Computed values

## 2H-SiC (space group P63mc), -1.5% biaxial strain in the (11-20) plane
GFN1-xTB (tight binding) results
volume: 11.1 Å^3/atom
measured: unstrained SiC (P63mc): volume 10.34 Å³/atom (diffraction)

## Ti2VS6 (space group P-1)
r2SCAN+rVV10 results
principal EFG component V_zz at the V site: -4.41 ×10²¹ V/m²
vanadium electric field gradient (EFG) asymmetry parameter: 0.25
modulus of the vanadium nuclear quadrupole coupling e²Qq/h: 5.54 MHz
highest ν_NQR(V): 1.18 MHz

## Mn2RuAuSb2 (space group P-4m2), uniaxial strain ∥ [110]: +3%, transverse dimensions constant
PBEsol+DMFT results
largest lasting magnetic moment of any d shell in the paramagnetic regime: 3.827 μ_B
largest instantaneous d-shell magnetic moment: 3.933 μ_B

## Rb6GeF12 (space group R-3)
r²SCAN results
magnetic moment per atom: 0.11 μB/atom